Simulation summary

With MACE-MPA-0 (machine-learned potential), we obtain for rhombohedral perovskite LaCuO3 (+0.5% biaxial strain in the (0001) plane) an E_strain of 0.471 meV atom⁻¹ and an avg. in-plane stress (+ = tension) of 1.277 GPa.
With r²SCAN+U, we obtain for Ba4MnTa3O12 (space group No. 229) an interband part of Im ε(ω) at a photon energy of 3 eV of 0.08 and an interband part of Im ε(ω) at a photon energy of 5 eV of 3.1.
With DFT-HSE06, we obtain for Ag2MgSiS4 (space group I-42m) a computed smallest valence-to-conduction band separation at the same k-point of 2.73 eV and a computed band gap with SOC of 2.63 eV.
With r²SCAN+rVV10, we obtain for a TiGa3(001) [I4/mmm]/Cu3NbS4(110) [P-43m] junction, fit 3 a minimum interfacial distance of 2.29 Å and an interface dipole Δ of -1.51 eV.
Calculations on the (102) surface of LiCaGaN2 (space group P21/c) (ending in LiGa over N) with DFT-r2SCAN yield an outward shift δz of outer Ga atoms with respect to mid-slab of -0.33 Å and an outward shift δz of outer Li atoms with respect to mid-slab of 0.03 Å.
Calculations on MgGa6Al3 (space group P21/m) with DFT-r2SCAN (remark: metallic, and in good metals electrons carry most of the heat) yield a K/μ of 4.76, a longitudinal elastic wave velocity (v_l) of 3.99 km/s, a transverse sound velocity of 1.62 km/s, an average speed of sound of 1.83 km/s, a θ_Debye of 211 K and a κ_min of 0.60 W/(m K).
Calculations on ScNiCuSn (space group No. 216) with DFT-r2SCAN yield a number of 5s electrons per tin atom in filled states of 1.4, a DOS-weighted average of E − E_F over occupied Sn 5s states of -8.56 eV, a number of 5p electrons per tin atom in filled states of 3.4 and a DOS-weighted average of E − E_F over occupied Sn 5p states of -3.67 eV.
When NaAsS2 (P21/c) is measured, the band gap is 2.23 eV. Calculations on NaAsS2 (space group P21/c) with DFT-PBE yield a computed band gap of 1.33 eV.
With DFT-r2SCAN, we obtain for a (10-10) thin film of Y3PTe2 (about 11 Å thick (on the ordered crystal's own axes), with S for the outermost Te) an electron work function of 3.25 eV.
With DFT-r2SCAN, we obtain for Bi4As2Se3S (space group No. 8) a lowest zone-centre optic mode frequency (negative when imaginary) of 30.32 1/cm.
With DFT-HSE06, we obtain for KSn2VF8 (space group P-1) a computed smallest valence-to-conduction band separation at the same k-point of 3.55 eV and a computed band gap with SOC of 3.45 eV.
Calculations on MgSi2Se5 (space group No. 12) with r²SCAN+rVV10 yield an average volume per atom of 24.3 Å3/atom.
With DFT-r2SCAN, we obtain for Y2Ga2Al (space group No. 71) an interband part of Im ε(ω) at a photon energy of 0.5 eV of 26, an interband part of Im ε(ω) at a photon energy of 0.75 eV of 25, an interband part of Im ε(ω) at a photon energy of 1 eV of 29, an interband part of Im ε(ω) at a photon energy of 1.25 eV of 21, an interband part of Im ε(ω) at a photon energy of 1.5 eV of 18 and an interband part of Im ε(ω) at a photon energy of 2 eV of 16.
With r²SCAN+rVV10, we obtain for C4H2N4S4 (space group No. 15) a shortest C–H distance of 1.08 Å, a shortest C–N distance of 1.30 Å and a shortest C–S distance of 1.71 Å.
Calculations on SrPtSb2 (space group Cmmm) with DFT-PBEsol yield a density ρ of 8.208 g/cm³, an average nearest-neighbor distance ⟨d_NN⟩ of 2.754 Å, an a of 6.093 Å, a b of 8.266 Å, a cell length c of 4.228 Å and an average distance from the Sb site to its 3 nearest neighbors of 2.831 Å.
With DFT-HSE06, we obtain for the (110) facet of W2IrRh (space group No. 123) (5.8 Å film) (remark: doubtful: it includes the strain energy of another functional's geometry) a surface energy σ of 3.74 J/m².
Calculations on Hf3SiO8 (space group C2) with DFT-r2SCAN yield a computed smallest valence-to-conduction band separation at the same k-point of 5.33 eV.
Calculations on CaLa2FeO6 (space group No. 12) with r²SCAN+U yield a K/μ of 2.72, a longitudinal elastic wave velocity (v_l) of 5.82 km/s, a transverse sound velocity of 2.89 km/s, an average speed of sound of 3.25 km/s, a θ_Debye of 407 K and a κ_min of 1.1 W/(m K).
Calculations on Fe3Rh4Zn (space group No. 166) with DFT-r2SCAN yield a magnetic moment on the zinc atom of -0.03 Bohr magnetons.
With r²SCAN+rVV10, we obtain for a MgAl2S4/MgAl2Se4 van der Waals heterostructure a binding energy E_b of 11.9 meV/Å², an interlayer distance of 3.58 Å and an interface dipole Δ of -0.00300 eV.
With DFT-r2SCAN, we obtain for Ga3AlSeTe2S3 (space group No. 8) a Te–neighbour distance averaged over the 2 closest atoms of 2.560 Å and a S–neighbour distance averaged over the 2 closest atoms of 2.343 Å.
Calculations on Y3In3TiS8 (space group No. 166) with r²SCAN+rVV10 yield a F_vib including zero-point energy at 50 K of 30 meV atom⁻¹, a F_vib including zero-point energy at 100 K of 25 meV atom⁻¹, a F_vib including zero-point energy at 200 K of 4 meV atom⁻¹, a F_vib including zero-point energy at 298 K of -28 meV atom⁻¹, a F_vib including zero-point energy at 600 K of -168 meV atom⁻¹ and a F_vib including zero-point energy at 1000 K of -414 meV atom⁻¹.
Calculations on 1L BiOI in contact with HfTe2 with r²SCAN+rVV10 with HSE06 band edges (remark: this method failed a lab check: a barrier's change between two contacts, against spectra) yield a p-type SBH of 2.007 eV.
Calculations on BaAu2Ga (space group Pnma) with DFT-r2SCAN yield a ħω_p of 2.54 eV, a root mean square (RMS) electron velocity on the Fermi surface of 4.88 ×10⁵ m/s, a λ × ρ_0 of 41.8 ×10⁻¹⁶ Ω m², a minimum plasma frequency of 1.95 eV, a max. plasma freq. of 3.18 eV and a resistivity scaling figure of merit ρλ for the best axis of 29.4 ×10⁻¹⁶ Ω m².